Experimentally, TeO2 (alpha, tetragonal paratellurite, P41212) has an electronic permittivity of 5.38 (single crystal, along c, 300 K, FT-IR reflectance). HSE06 with independent particles predicts that tellurium dioxide (No. 92) (wavelength: 193) has an absorption coefficient α at λ = 193 nm from the HSE06 band structure of 59.40 per μm, a HSE06 high-frequency dielectric constant in the independent-particle approximation of 3.74 and a V$_{d}$ (HSE06 bands) of 26.1.